Simulation summary

With r²SCAN+rVV10, we obtain for CsSeS in C2/c a net spin moment of 0.00 μB/atom.
Calculations on Cr2Te3 in P-31c with DFT-r2SCAN yield a net spin moment of 1.21 μB/atom. Measurements on it find a net moment of 0.8 μB/atom (from magnetisation measurements).
Calculations on LaBiZnFeO6 in Pc with r²SCAN+U yield a net spin moment of 0.00 μB/atom.
Calculations on Nb3MoB8 in P6/mmm, hexagonal with DFT-r2SCAN (remark: the magnetic order is undecided) yield a net spin moment of 0.03 μB/atom.
Calculations on Ga2WN4 in Cc with DFT-r2SCAN yield a net spin moment of 0.00 μB/atom.
Calculations on Tl2Cu2PaS4 in C2/m, monoclinic with DFT-r2SCAN yield a net spin moment of 0.11 μB/atom.
With DFT-r2SCAN, we obtain for EuZrSe3 in Pnma a net spin moment of 0.00 μB/atom.
With r²SCANh, we obtain for NaCa6Ni3O12 in C2 a net spin moment of 0.00 μB/atom.
Calculations on Mn3Fe4Co8Ni in Pm-3m, cubic with DFT-r2SCAN yield a net spin moment of 2.21 μB/atom.
Calculations on Ti4In3B2 in P63/mmc with DFT-r2SCAN yield a net spin moment of 0.00 μB/atom.
With DFT-r2SCAN, we obtain for Y2UAs3 in I4/mmm, tetragonal a net spin moment of 0.45 μB/atom.
With DFT-r2SCAN, we obtain for NpP2BrO8 in P-1, triclinic a net spin moment of 0.17 μB/atom.
Calculations on Na2Ca2IrO6 in C2/m with DFT-r2SCAN yield a net spin moment of 0.00 μB/atom.
With r²SCAN+rVV10, we obtain for Tl2LaPuS4 in P2/m a net spin moment of 0.00 μB/atom.
With DFT-r2SCAN, we obtain for Sc2MnPt3Si4 in P-4m2, tetragonal a net spin moment of 0.00 μB/atom.
With r²SCAN+rVV10, we obtain for BaIrSiO6 in P312, trigonal a net spin moment of 0.32 μB/atom.
With DFT (LDA), we obtain for B27 HfB a net spin moment of 0.00 μB/atom.
Calculations on Rb2CdMnF6 in Fm-3m, cubic with r²SCAN+U yield a net spin moment of 0.00 μB/atom.
With r²SCAN+rVV10, we obtain for MnScInTe3 in Pnma, orthorhombic a net spin moment of 0.00 μB/atom.
Calculations on ordered Ba0.875Sr0.125TiO3 in I4mm, tetragonal with DFT-HSE06 yield a net spin moment of 0.00 μB/atom.
Calculations on thallium jarosite (TlFe3(SO4)2(OH)6) with r²SCAN+U yield a net spin moment of 0.19 μB/atom.
Calculations on NaLuPt6Ag2B2 in Amm2 with DFT-r2SCAN yield a net spin moment of 0.00 μB/atom.
Calculations on rock salt YTe with DFT-r2SCAN yield a net spin moment of 0.00 μB/atom.
With DFT-PBEsol, we obtain for V6CoSe2 in P-62m (on the lattice of Ti6CoSe2) (remark: doubtful: two programs disagree under PBEsol) a net spin moment of 0.07 μB/atom.
Calculations on ordered FeS0.25Te0.75 in P4mm, tetragonal with r²SCAN+rVV10 yield a net spin moment of 1.39 μB/atom.
With r²SCAN+rVV10, we obtain for PaSe2S in P21/m, monoclinic a net spin moment of 0.07 μB/atom.
With DFT-r2SCAN, we obtain for Tl2BaSe2 in R-3m a net spin moment of 0.00 μB/atom.
Calculations on K3Bi2SbSe6 in C2/m, monoclinic with r²SCAN+rVV10 yield a net spin moment of 0.00 μB/atom.
Calculations on VP in Pnma with DFT-r2SCAN yield a net spin moment of 0.00 μB/atom.
Calculations on CoNiZn2 in P4/mmm with DFT-r2SCAN yield a net spin moment of 0.37 μB/atom.
Calculations on tetragonal LaVO4 in I41/amd with r²SCAN+rVV10 yield a net spin moment of 0.00 μB/atom.
Calculations on TiWO5 in P42/mnm, tetragonal with r²SCAN+rVV10 yield a net spin moment of 0.00 μB/atom.